DFT results

crystal & space group & theory & result & experiment \\
\hline
Hf2ZrN (hafnium zirconium nitride) & P63/mmc, #194 & r2SCAN & density 10.96 g/cm³; cohesive energy 6.76 eV/atom; states at Fermi level 0.83 per eV per atom & - \\
rock-salt LaSb & Fm-3m, #225 & LDA & volume 32.7 Å³ per atom & volume = 34.35 Å³/atom (diffraction) \\
CaLaNi8C2 & P6/mmm & PBEsol+DMFT at 600 K with a fixed double counting, paramagnetic & paramagnet's gap by DMFT 0.0 eV; mass enhancement by DMFT 1.4; electronic heat capacity coefficient γ by DMFT, per formula unit 25.1 mJ/(mol K²); largest instantaneous local moment along one axis by DMFT 1.03 μB; paramagnet's largest lasting local moment along one axis by DMFT 0.2 μB & - \\
Na2B3 (sodium boride) & I4/mmm, #139 & r²SCAN+rVV10 & net moment 0.00 μB per atom & - \\